DFT results

Task: estimate the DFT (r2SCAN) result for Sc2Mo2AlC2N (space group P63/mmc) (remark: the magnetic order is undecided).
Answer: maximum local magnetic moment 0.13 μB, magnetisation μ0M 0.00 T, absolute value of the spin polarization at EF 0.0 % and energy of the lowest non-ferromagnetic order relative to the ferromagnetic state -2 meV per magnetic atom

Q: What does DFT (LDA) give for NaYS2 (space group R-3m)?
A: The average volume per atom is 21 Å³/atom.
In the lab, it shows a volume of 22.49 Å³/atom (302 K, diffraction).

Q: What does HSE06+D3 give for RbLa₂I₄Br (space group I4/mcm, no. 140)?
A: The computed band gap is 0.7 eV.

Task: estimate the DFT-PBE result for layered LiVO₂ (space group R3̄m, no. 166).
Answer: calculated density 4.23 g/cm³, signed distance to the hull of all other phases (positive above) 12 meV/atom, atomization energy per atom 5.55 eV per atom and density of states at the Fermi energy 0.28 per eV per atom
Measurements on it find a density of 4.4 g/cm³.

Task: estimate the DFT (r2SCAN) result for MgPdPtCu (space group P4/nmm).
Answer: formation energy -0.5 eV per atom

Q: What does DFT (r2SCAN) give for PtCdGa (space group P4/nmm)?
A: The calculated density is 10.74 g/cm³, the atomization energy per atom is 3.70 eV per atom and the density of states at the Fermi energy is 0.364 per eV per atom.

Task: estimate the DFT-PBEsol result for BaAgP (space group P6̄m2, no. 187).
Answer: computed smallest direct gap 0.73 eV

Q: What does DFT (r2SCAN) give for KGdPt₅Cd₂ (space group R3̄m, no. 166)?
A: The calculated density is 12.96 g/cm³, the atomization energy per atom is 4.59 eV per atom and the density of states at the Fermi energy is 0.43 per eV per atom.

Q: What does DFT (LDA) give for Al4P2AsSb (space group Pmm2) (+2% uniaxial strain along [010])?
A: The computed band gap is 0.5 eV.

Q: What does r²SCAN+rVV10 give for NaMg3AlS5 (space group Cm)?
A: The formation energy is -1.5 eV per atom.

Task: estimate the r²SCAN+U, harmonic result for perovskite potassium cobalt fluoride.
Answer: average phonon frequency (r2SCAN+U) 221 cm-1, maximum phonon frequency ω_max calculated with r²SCAN+U 539 cm-1 and E_ZPE (r²SCAN+U) 41.2 meV/atom

Q: What does DFT-PBEsol give for pyrite-type rhodium ditelluride?
A: The bulk modulus K is 114 GPa.

Task: estimate the hybrid DFT (HSE06) result for LCO (LiCoO₂) (space group Pmmn, no. 59).
Answer: computed band gap 2.8 eV

Q: What does DFT-PBE give for potassium hexafluorogallate (K₃GaF₆) (space group Fm3̄m, no. 225)?
A: The total magnetic moment per atom is 0.0 μ_B/atom.

Task: estimate the DFT (r2SCAN) result for Li₇Mo₄N₈ (space group R3̄m, no. 166).
Answer: calculated density 5.35 g/cm³, signed distance to the hull of all other phases (positive above) -31 meV/atom, atomization energy per atom 4.56 eV per atom and density of states at the Fermi energy 0.09 per eV per atom

Q: What does DFT (r2SCAN) give for CaFe2As2 (space group I4/mmm)?
A: The maximum local magnetic moment is 2.80 μB, the magnetisation μ0M is 0.00 T, the absolute value of the spin polarization at EF is 0.0 % and the energy of the lowest non-ferromagnetic order relative to the ferromagnetic state is -140 meV per magnetic atom.
As measured, it has an ordered moment of 0.8 μB (for Fe).

Task: estimate the LAK result for body-centered cubic niobium.
Answer: average volume per atom 19 Å³/atom
When it is measured, the volume is 18.56 Å³/atom (diffraction).

Task: estimate the DFT (r2SCAN) result for Cs₂CdGeI₆ (space group R3m, no. 160).
Answer: calculated density 4.69 g/cm³, signed distance to the hull of all other phases (positive above) 37 meV/atom and atomization energy per atom 2.41 eV per atom

Q: What does PET-MAD, quasi-harmonic to first order (on a structure that the potential relaxed and DFT didn't) give for Hf6RuAl2 (space group P-62m)?
A: The αL (directional avg., 300 K, ML potential) is 6.8 ppm/°C, the average coefficient of linear thermal expansion between 300 and 1000 K from a machine-learned interatomic potential is 7.0 ppm/°C, the thermodynamic Grüneisen parameter at 300 K computed with a machine-learned interatomic potential is 1.13, the axial thermal expansivity along a at T = 300 K using a machine-learned force field is 5.7 ppm/°C, the coefficient of thermal expansion in the b direction at 300 K calculated with a machine learning interatomic potential is 5.7 ppm/°C and the MLIP-predicted c-axis CTE at 300 K is 9.0 ppm/°C.

Q: What does r²SCAN+rVV10 give for LaZnNS (space group R3m, no. 160)?
A: The average volume per atom is 23 Å³/atom.

Task: estimate the DFT (r2SCAN) result for GdCoIn₅ (space group P4/mmm, no. 123).
Answer: maximum local magnetic moment 7.18 μB, magnetisation μ0M 0.00 T, absolute value of the spin polarization at EF 0.0 % and energy of the lowest non-ferromagnetic order relative to the ferromagnetic state -22 meV per magnetic atom

Task: estimate the DFT (r2SCAN) result for CaNiC (space group P4/mmm, no. 123).
Answer: computed band gap 0.0 eV

Task: estimate the DFT-PBE result for LaPt₃Be₂ (space group P6/mmm, no. 191).
Answer: calculated density 12.96 g/cm³, signed distance to the hull of all other phases (positive above) -77 meV/atom, atomization energy per atom 5.67 eV per atom and density of states at the Fermi energy 0.34 per eV per atom

Task: estimate the hybrid DFT (HSE06) result for Sr₂AgO₂I (space group R3̄m, no. 166).
Answer: computed smallest direct gap 3.86 eV